Simulation summary

Sr₂Ni₂In (Cmmm) by r²SCAN => energy above the hull (EAH) 122 meV atom⁻¹, cohesive energy Ec 3.19 eV per atom, electronic DOS g(EF) 0.59 per eV per atom, band-structure Sommerfeld coefficient γ_band 7.00 mJ/(mol K²), crystallographic density Dx 5.55 g/cm3
IrRh₂Al₃ (P4/mmm) by PBEsol+DMFT => linear specific heat coefficient γ 3.282 mJ/(mol K²)
Fr₂TcF₆ (P-3m1) by r²SCAN => S_vib at 50 K 63.0 J/(mol K), S_vib at 100 K 135.0 J/(mol K), S_vib at 200 K 239.4 J/(mol K), S_vib at 298 K 314.1 J/(mol K), S_vib at 600 K 459.0 J/(mol K), S_vib at 1000 K 570.6 J/(mol K)
monoclinic nickel diphosphide (NiP2) (C2/c) by r²SCAN => CV,m at 50 K 7.5 J/(mol K), CV,m at 100 K 24.9 J/(mol K), CV,m at 200 K 50.4 J/(mol K), CV,m at 298 K 61.5 J/(mol K), CV,m at 600 K 71.1 J/(mol K), CV,m at 1000 K 73.5 J/(mol K) [expt.: NiP2 (cubic pyrite type, Pa-3): heat capacity 66.96 J/(mol K) (ceramic, 303.64 K, calorimetry with 4He cooling)]
LaMg9Al3 (C2/m) by r²SCAN => energy above the hull (EAH) 36 meV atom⁻¹, cohesive energy Ec 2.43 eV per atom, electronic DOS g(EF) 0.36 per eV per atom, band-structure Sommerfeld coefficient γ_band 11.0 mJ/(mol K²), crystallographic density Dx 2.54 g/cm3
Pd₄In₃Ga₄ (Immm) by r²SCAN => energy above the hull (EAH) 111 meV atom⁻¹, cohesive energy Ec 3.58 eV per atom, electronic DOS g(EF) 0.35 per eV per atom, band-structure Sommerfeld coefficient γ_band 9.0 mJ/(mol K²), crystallographic density Dx 8.92 g/cm3
ZrMnAs2 (P4/nmm) by r²SCAN => energy above the hull (EAH) 126 meV atom⁻¹, cohesive energy Ec 4.43 eV per atom, electronic DOS g(EF) 0.41 per eV per atom, band-structure Sommerfeld coefficient γ_band 3.84 mJ/(mol K²), crystallographic density Dx 7.05 g/cm3
SrCu₃O₄ (Cmmm) by PBEsol+DMFT => linear specific heat coefficient γ 25.184 mJ/(mol K²)
In₂CoNi₉ (P4/mmm) by PBEsol+DMFT => linear specific heat coefficient γ 142.3 mJ/(mol K²)
LaMg₃Ga₂ (Immm) by r²SCAN => energy above the hull (EAH) 72 meV atom⁻¹, cohesive energy Ec 2.82 eV per atom, electronic DOS g(EF) 0.20 per eV per atom, band-structure Sommerfeld coefficient γ_band 2.88 mJ/(mol K²), crystallographic density Dx 4.19 g/cm3
ZrNbAl₆ (P4/mmm) by r2SCAN, harmonic, at constant volume => harmonic phonon specific heat Cph at 298 K using the r2SCAN functional 176.0 J/(mol K)
CoIr₃ (Pmm2) by r²SCAN => energy above the hull (EAH) 32 meV atom⁻¹, cohesive energy Ec 6.49 eV per atom, electronic DOS g(EF) 0.78 per eV per atom, band-structure Sommerfeld coefficient γ_band 7.36 mJ/(mol K²), crystallographic density Dx 19.4 g/cm3, formation energy with SOC 0.029 eV per atom
BaLa4Sb5 (Immm) by r2SCAN+rVV10 => energy above the hull (EAH) 75 meV atom⁻¹, cohesive energy Ec 4.70 eV per atom, electronic DOS g(EF) 0.56 per eV per atom, band-structure Sommerfeld coefficient γ_band 13.3 mJ/(mol K²), crystallographic density Dx 5.96 g/cm3, formation energy with SOC -1.398 eV per atom
LaPd₄Ga (Cmmm) by r²SCAN => energy above the hull (EAH) 0.0 meV atom⁻¹, cohesive energy Ec 4.70 eV per atom, electronic DOS g(EF) 0.28 per eV per atom, band-structure Sommerfeld coefficient γ_band 4.02 mJ/(mol K²), crystallographic density Dx 9.67 g/cm3
Ta3MoGa2C2 (P3m1) by r²SCAN => energy above the hull (EAH) 63 meV atom⁻¹, cohesive energy Ec 6.76 eV per atom, electronic DOS g(EF) 0.39 per eV per atom, band-structure Sommerfeld coefficient γ_band 7.28 mJ/(mol K²), crystallographic density Dx 11.94 g/cm3, formation energy with SOC -0.464 eV per atom
ordered Ba₀.₈Sr₀.₂In (P4/mmm) by r²SCAN => energy above the hull (EAH) 43 meV atom⁻¹, cohesive energy Ec 2.73 eV per atom, electronic DOS g(EF) 0.11 per eV per atom, band-structure Sommerfeld coefficient γ_band 0.52 mJ/(mol K²), crystallographic density Dx 5.27 g/cm3